Calculated properties

Li3CmAs2 (P-3m1, trigonal) | HSE06 hybrid DFT | theoretical E_gap: 0.00 eV
CsNa4Cl5 (Immm, orthorhombic) | HSE06 hybrid DFT | theoretical lowest direct bandgap: 5.939 eV
Ce2CdZnAs2O2 (P-4m2) | r2SCAN shifted to the HSE06 gap | long-wavelength index of refraction: 2.91 | optical dielectric constant: 8.49 | index of refraction at 589 nm: 3.44 | zero-frequency electronic birefringence Δn(0): 0.022 | birefringence Δn at 589 nm: 0.036 | E_onset (direct absorption, α = 1/μm): 1.96 eV
SrLaGaO4 (I4mm, tetragonal), H_i center, in the growth limit that most favours this defect | r2SCAN with HSE06 band edges | defect formation energy with E_F halfway between the VBM and CBM: 0.76 eV
Y3AsSe3 (Pm-3m, cubic) | HSE06 hybrid DFT | theoretical E_gap: 0.75 eV
Mg3V2O8 (Cmce), electrons | HSE06 with spin–orbit coupling (remark: The electrons are so heavy that they may hop rather than move in bands, which the calculation assumes) | Seebeck coefficient S at T = 900 K and doping concentration 1e+18 cm⁻³: -863 uV/K | Seebeck coefficient S at T = 900 K and doping concentration 1e+19 cm⁻³: -665 uV/K | Seebeck coefficient S at T = 900 K and doping concentration 1e+20 cm⁻³: -466 uV/K | Seebeck coefficient S at T = 900 K and doping concentration 1e+21 cm⁻³: -269 uV/K
SrCa3Al3Si5 (P3m1, trigonal) | isotropic Eliashberg theory in r2SCAN | isotropic Eliashberg T_c: 6.3 K
MgGeAs2 (I-42d) | r2SCAN meta-GGA | shear modulus G: 29.3 GPa | Young's modulus of elasticity: 75.6 GPa | Poisson coefficient: 0.29 | D_calc: 4.15 g/cm^3 | hydrostatic bulk modulus: 59.3 GPa | universal elastic anisotropy index: 0.84
MgZn4SeTe4 (Imm2, orthorhombic), under uniaxial strain of +2.4% in the [001] direction, other dimensions fixed | r2SCAN meta-GGA | min. optical phonon freq. at Γ (imag. as negative): 39.20 cm⁻¹ | mean clamped-ion dielectric constant: 6.974 | static refractive index n(0) averaged over directions: 2.641
Na3Ba3Bi2As (P-62m, hexagonal) | r2SCAN+rVV10 | volume: 34.5 Å3/atom
RbYLuF7 (Amm2) | DFT (PBEsol) | min. optical phonon freq. at Γ (imag. as negative): 51.16 cm⁻¹ | mean clamped-ion dielectric constant: 2.246 | static refractive index n(0) averaged over directions: 1.498
Ba3Al (Cmcm) | r2SCAN meta-GGA | volume: 51.2 Å3/atom
TlAgHg2Cl8 (P-1) | r2SCAN+rVV10 | electric field gradient (EFG) V_zz at thallium nuclei: 35.6 ×10²¹ V/m² | Tl quadrupolar asymmetry parameter η_Q: 0.17 | electric field gradient (EFG) V_zz at silver nuclei: -4.40 ×10²¹ V/m² | Ag quadrupolar asymmetry parameter η_Q: 0.87
K3ScOs2O9 (P-3m1, trigonal) | HSE06 hybrid DFT | largest sphere-integrated Os moment magnitude: 0.64 μ_B
F-43m ZnS(110) on F-43m BeSe(110) | r2SCAN+rVV10 with dielectric-dependent hybrid r2SCAN band edges | hole barrier from ZnS into BeSe: -0.56 eV
CsRbNaBi (P63mc, hexagonal) | r2SCAN+rVV10 | electric field gradient (EFG) V_zz at bismuth nuclei: -4.74 ×10²¹ V/m² | Bi quadrupolar asymmetry parameter η_Q: 0.00 | absolute value of eQV_zz/h at the bismuth nucleus: 48.4 MHz | frequency of the uppermost Bi NQR line: 8.06 MHz
GaAlSb2 (P63mc, hexagonal) | rev-vdW-DF2 (remark: doubtful) | density of electronic states g(E) within roughly 0.2 eV on either side of the Fermi level: 0.370 states/eV per atom
Li2Sc2Se3Te (C2, monoclinic) | r2SCAN meta-GGA | volume: 28.2 Å3/atom
YAlF6 (Fm-3m, cubic) | DFT (PBEsol) | min. optical phonon freq. at Γ (imag. as negative): 16.08 cm⁻¹
AlSiCN(11-20) (P3m1, trigonal) | r2SCAN meta-GGA | surface IP: 5.35 eV
RhNiCu2(100) (I-4m2, tetragonal), t_film = 3.6 Å | PBEsol+DMFT | max. long-lived d moment (PM state): 0.427 μ_B | maximum instantaneous local moment of a d shell: 1.179 μ_B | quasiparticle mass enhancement: 1.763
Sn7C (Pmm2) | MS0 | volume: 29.3 Å3/atom
Ca3SeS2 (P-3m1), F on S's site, in the growth that favours it most | r2SCAN with HSE06 band edges | defect formation energy with E_F halfway between the VBM and CBM: -0.18 eV
Zn4O3S (I-42m, tetragonal) | r2SCAN meta-GGA | powder SHG coefficient: 12.5 pm/V | maximum second-order NLO coefficient d for co-polarized fundamental and SH waves: 17.1 pm/V | Miller's rule coefficient Δ: 0.211 pm/V
glassy Ga2O3-doped ZnO (22 mol% Ga2O3) | r2SCAN+rVV10 (remark: a learned potential made the glass) | average Born effective charge of Ga: 2.89 e | average Born effective charge of O: -2.02 e | average Born effective charge of Zn: 2.10 e
La2Au4Al3Sn (P-4m2, tetragonal) | r2SCAN meta-GGA | DOS at the Fermi level: 0.49 per eV per atom
Mg14TiCu (P-6m2, hexagonal) | r2SCAN meta-GGA | DOS at the Fermi level: 0.40 per eV per atom
Ho2CuB4O10 (P21/c, monoclinic), temp. 600 K | r2SCAN meta-GGA | median phonon MFP for thermal transport: 25 nm | median heat-carrier speed: 3.4 km s⁻¹ | median relaxation time of heat-carrying phonons: 7.8 ps
Mn3Ru4Ga (Pmmm, orthorhombic) | r2SCAN meta-GGA | E_form: -0.20 eV per atom
K2P2S6 (Immm, orthorhombic) | r2SCAN+rVV10 | E_hull: 0.0 meV per atom | atomisation energy per atom: 3.54 eV per atom | D_calc: 2.19 g/cm^3
RuPSe (P21/c, monoclinic), temp. 300 K | r2SCAN meta-GGA | lattice heat conductivity: 28 W/m·K | isotopically pure lattice thermal conductivity: 30 W/m·K | phonon thermal conductivity for a grain size of 100 nm: 13 W/m·K | lattice thermal diffusivity (D_lat): 12 mm²/s | C_V: 2.22 MJ/(m³ K) | anharmonic phonon linewidth as a percentage of phonon frequency (weighted by heat capacity): 0.23
ringwoodite (Mg2SiO4) | r2SCAN meta-GGA | B/G: 1.49 | longitudinal elastic wave velocity (v_l): 10.1 km s⁻¹ | transverse elastic wave velocity v_t: 6.01 km s⁻¹ | v_m: 6.65 km s⁻¹ | T_Debye: 940 K | minimum phonon thermal conductivity: 2.8 W/m·K [measured: longitudinal speed of sound 9.81 km/s (spinel, 298 K, isotropic average from elastic moduli), transverse speed of sound 5.78 km/s (polycrystal, ultrasonic interferometry), Debye temperature 1019 K (spinel (γ), 350 to 700 K, calorimetric, mean over 350-700 K, from heat capacity); Mg2SiO4 (Pnma): mean speed of sound 5.553 km/s (measured elastic constants)]